First-principles data

Crystal & Symmetry & System & measured & Theory & Remark & Result \\
\hline
YTaN2 & P63/mmc & - & - & DFT (r2SCAN) & - & shear modulus 175 GPa; Young's modulus 429 GPa; Poisson ratio 0.23; density 10.3 g/cm3; bulk modulus of elasticity 260 GPa; universal anisotropy factor A$_U$ 0.01 \\
Ba$_2$ZnO$_3$ & C2/c & holes & - & r²SCAN + SOC & The holes are so heavy that they may hop rather than move in bands, which the calculation assumes & Seebeck coefficient S at T = 300 K and doping concentration 1e+18 cm⁻³ 771 uV/K; Seebeck coefficient S at T = 300 K and doping concentration 1e+19 cm⁻³ 573 uV/K; Seebeck coefficient S at T = 300 K and doping concentration 1e+20 cm⁻³ 375 uV/K; Seebeck coefficient S at T = 300 K and doping concentration 1e+21 cm⁻³ 180 uV/K \\
GeSe & P$\bar{1}$ & - & GeSe (Pnma): volume = 22.91 Å³/atom (diffraction) & r²SCAN+D3(BJ) & - & average volume per atom 27.7 Å³ per atom \\
Ca3SiO & Pnma & at 3 GPa & Ca3SiO (Pnma) at ambient pressure: volume = 20.98 Å³/atom (diffraction) & DFT (r2SCAN) & - & average volume per atom 20.0 Å³ per atom \\
Ba$_3$HfSn$_2$O$_9$ & P$\bar{3}$m1 & (01$\bar{1}$2) surface plane, terminated by half a layer of O, with BaSnO, 2 O and BaHfO beneath, from the bulk band edges & - & hybrid DFT (HSE06) & - & VBM depth below vacuum 6.72 eV \\
Tl$_2$InAlTe$_4$ & C2 & - & - & r²SCAN+rVV10 & - & 6s-projected electron count per Tl site in the occupied bands 1.9; occupied Tl 6s band centre relative to the VBM -4.71 eV; 6p-projected electron count per Tl site in the occupied bands 1.1; 5s-projected electron count per In site in the occupied bands 1.1; occupied In 5s band centre relative to the VBM -5.88 eV; 5p-projected electron count per In site in the occupied bands 1.7 \\
Ga$_5$As$_3$Se$_3$ & Pmm2 & H$_\text{i}$ center & - & DD-RSH-CAM & further charges may be stable & transition level (-1/+1) above E$_v$ 1.59 eV; transition level (-1/+1) below E$_c$ 0.11 eV \\
Ag$_2$CdSiTe$_4$ & I$\bar{4}$2m & - & - & DFT (r2SCAN) & - & net spin moment 0.00 Bohr magnetons per atom \\
Sr$_2$Mg$_2$P$_3$ & C2/m & electrons in the conduction band & - & HSE06 + SOC & - & (PF/τ)_max (300 K) 7.1 ×10¹⁰ W/(m K² s); (PF/τ)_max (600 K) 16 ×10¹⁰ W/(m K² s); (PF/τ)_max (900 K) 22 ×10¹⁰ W/(m K² s) \\
Ho$_2$V$_2$O$_7$ & Fd$\bar{3}$m & - & - & r²SCAN+U+rVV10 & - & E$_f$ -3.26 eV/atom \\
CuS$_2$F & C222$_1$ & holes & - & HSE06 + SOC & - & Seebeck coefficient S at T = 600 K and doping concentration 1e+18 cm⁻³ -3 uV/K; Seebeck coefficient S at T = 600 K and doping concentration 1e+19 cm⁻³ -3 uV/K; Seebeck coefficient S at T = 600 K and doping concentration 1e+20 cm⁻³ -2 uV/K; Seebeck coefficient S at T = 600 K and doping concentration 1e+21 cm⁻³ 10 uV/K \\
Na2In(CO3)(PO4) & P21/m & - & - & r²SCAN shifted to the HSE06 gap & - & E$_{onset}$ (direct absorption, α = 1/μm) 6.23 eV; theoretical offset of the absorption onset above the band gap 1.32 eV; E$_{onset}$ (direct absorption, α = 10/μm) 7.37 eV; direct-transition absorption coefficient α(589 nm) 0.00 per μm; ideal solar cell efficiency for a 0.5 μm thick absorber with direct absorption only 0.0 % \\
γ-TeO$_2$ & P2$_1$2$_1$2$_1$ & F$_\text{O}$ center, site 4a at 0.17 0.25 0.22, in the growth that favours it most & - & r²SCAN with HSE06 band edges & - & midgap formation energy 0.36 eV \\
YMn2B6 & #71 & - & - & TM & - & net spin moment 0.25 Bohr magnetons per atom \\
cubic Lu$_2$O$_3$ (110) covered by hexagonal Tl (0001) & - & - & - & r²SCAN+rVV10 & this method failed a lab check: work of separation & work of separation 0.720 J m-2 \\
AgVF6 & P42/mcm & - & - & DFT (r2SCAN) & - & E$_f$ -2.55 eV/atom \\
Ca$_3$YO$_4$ & R$\bar{3}$m & - & - & DFT (r2SCAN) & - & spectral width of the transparent region above the lowest plasmon frequency 2.84 eV; spectral width of the hyperbolic region 0.95 eV; CIE 1976 a,b chroma 66; perceptual lightness L* 66; CIELAB a* 18; CIE b* 63 \\
Ca$_3$Ta$_2$O$_8$ & C2/c & - & - & DFT (r2SCAN) & - & elastic constant C$_{46}$ 1.5 GPa \\
LiSr$_2$Ge$_3$ & Fmmm & - & - & DFT (r2SCAN) & - & ε$_2$^inter(3 eV) 16; ε$_2$^inter(5 eV) 6.8 \\
LaZnSi & I4$_1$md & - & - & DFT (r2SCAN) & without LO-TO splitting & highest Γ-point phonon frequency 313 cm⁻¹ \\
monolayer antimonene on RuO2(110) & - & - & - & r²SCAN+rVV10 with HSE06 band edges & the sheet didn't stay whole; this method failed a lab check: a barrier's change between two contacts, against spectra & n-type barrier height 1.07 eV; p-type barrier height 0.404 eV \\
Cd$_2$ScPd$_2$ & C2/m & - & - & DFT-PBEsol & - & lowest optical-branch frequency at the BZ center (negative for an imaginary mode) 74.40 cm⁻¹ \\
SnPtS3Te & Pm & - & - & rVV10 & - & Γ-point frequency of the computational cell's topmost phonon branch 299.1 cm⁻¹ \\
MnNi$_2$Al$_3$ & P4/mmm & - & - & PBEsol+DMFT & - & largest local d moment surviving at long times in the paramagnet 2.562 μ_B; largest instantaneous d-shell magnetic moment 2.979 μ_B \\